First-principles data

Within DFT-r2SCAN, tetragonal Y-Pd-Zn-Ga compound Y2PdZn3Ga4 [P-4m2] is found to have a bulk modulus of 93 GPa.
orthorhombic La3Ag2NiGa2Sn [Imm2] was studied in MACE-MPA-0 (machine-learned potential), where its bulk modulus equals 57 GPa.
B20 nickel monosilicide was studied in DFT-r2SCAN, where its bulk modulus equals 203 GPa. Measurements on it find a bulk modulus of 161 GPa (powder, diamond anvil cell XRD at room temperature).
PdGaAl4 [I41/amd] was studied in DFT-r2SCAN, where its bulk modulus equals 100 GPa.
Within DFT-r2SCAN, monoclinic sodium zinc tin germanide Na2ZnSn4Ge [Cc] is found to have a bulk modulus of 42 GPa.
Within r²SCAN+rVV10, rhombohedral Pd4As3Se5 [R3] is found to have a bulk modulus of 106 GPa.
Within r²SCAN+U, monoclinic Fe3Ge2O8 [P21/c] is found to have a bulk modulus of 141 GPa.
Mg5Pd4Au [P4/mmm] was studied in DFT-r2SCAN, where its bulk modulus equals 101 GPa.
Mg3PdPt2 [P4/mmm] was studied in DFT-r2SCAN, where its bulk modulus equals 126 GPa.
Within MACE-MPA-0 (machine-learned potential), Ni5CuAl4 [P4/mmm] is found to have a bulk modulus of 166 GPa.
CaAgSi [Imm2] was studied in DFT-r2SCAN, where its bulk modulus equals 69 GPa.
Within DFT-PBEsol, tetragonal nickel cobalt silicide NiCo2Si3 [P4/mmm] is found to have a bulk modulus of 223 GPa.
B33 HfNi [Cmcm] was studied in DFT-r2SCAN, where its bulk modulus equals 162 GPa.
Within DFT-r2SCAN, tetragonal Tc-Rh compound Tc8Rh [I4/mmm] is found to have a bulk modulus of 318 GPa.
rhombohedral gallium bismuth arsenide Ga4Bi3As [R3m] was studied in r²SCAN+rVV10, where its bulk modulus equals 50 GPa.
trigonal ordered Ba0.5Sr0.5AgZn [P-3m1] was studied in PET-OMAD-S (machine-learned potential), where its bulk modulus equals 38 GPa.
Within DFT-PBEsol, orthorhombic Ga2SeTe2 [Imm2] is found to have a bulk modulus of 27 GPa. In experiments on Ga2SeTe2 (defect zincblende, periodic 2D vacancy structures, F-43m), the bulk modulus is 45 GPa (powder, 300 K, high-pressure X-ray diffraction in diamond anvil cell).
Within DFT-r2SCAN, rhombohedral Sr-Ca-Ni compound Sr2CaNi9 [R-3m] is found to have a bulk modulus of 102 GPa.
Within PET-OMAD-S (machine-learned potential), cubic Hf-Ru-Ir-Al compound HfRuIrAl [F-43m] is found to have a bulk modulus of 218 GPa.
GaTi3VSe8 [R3m] was studied in DFT-r2SCAN, where its bulk modulus equals 58 GPa.
tetragonal lanthanum indium germanide LaIn2Ge [P4mm] was studied in DFT-r2SCAN, where its bulk modulus equals 57 GPa.
orthorhombic ordered BaCaZn0.5Cd0.5 [Amm2] was studied in PET-OMat-S (machine-learned potential), where its bulk modulus equals 15 GPa.
orthorhombic chromium(III) oxychloride (CrOCl) [Pmmn] was studied in r²SCAN+D4, Reuss's bound, as under hydrostatic pressure, where its bulk modulus equals 28 GPa. In the lab, CrOCl (Pmmn) shows a bulk modulus of 29 GPa (orthorhombic FeOCl-type layered ambient phase, single crystal, single-crystal x-ray diffraction in diamond anvil cell).
Within PET-OMat-S (machine-learned potential), orthorhombic V-Cu compound VCu3 [Pmmn] is found to have a bulk modulus of 148 GPa.